Calculations on RbTl2LaCl6 (R3) with r²SCAN+rVV10 shifted to the HSE06 gap yield a long-wavelength index of refraction of 1.77, a clamped-ion dielectric permittivity ε(∞) of 3.12, a 589 nm refractive index of 1.80, a Δn (long-wavelength limit) of 0.023, a birefringence at 589 nm of 0.025 and an Abbe number Vd of 30.
With DFT-HSE06, we obtain for CsRhS2 (R3m) a cell volume per atom of 22.3 Å³ per atom.
Calculations on MgRuZn6 (C2/m) with DFT-r2SCAN yield a DOS at EF of 0.27 per eV per atom.
Calculations on Ca8Pd2Cu (Cm) with DFT-r2SCAN yield a computed band gap of 0.00 eV.
With DFT-r2SCAN, we obtain for La2VReSb2O12 (P2_1/m) a cell volume per atom of 17.3 Å³ per atom.
Calculations on Ba3SiO (R-3) with DFT-HSE06 yield a computed band gap of 0.00 eV. In experiments on Ba3SiO (orthorhombic inverse perovskite, Pnma), the band gap is 0.62 eV (ceramic, 300 K, diffuse reflectance).
With DFT-r2SCAN, we obtain for lithium hexafluoroaluminate (Pna2_1) (remark: signs depend on the cell's orientation) a r23^ion of -0.21 pm/V, a r42^ion of -0.16 pm/V, a r33^ion of -0.06 pm/V, a r13^ion of -0.05 pm/V and a r51^ion of 0.03 pm/V.
With DFT-r2SCAN, we obtain for LiLa2Rh4P3 (P-4m2) a reflectance at 450 nm of 45 %, a reflectance at 550 nm of 44 %, a reflectance at 633 nm of 45 % and a reflectance at 650 nm of 47 %.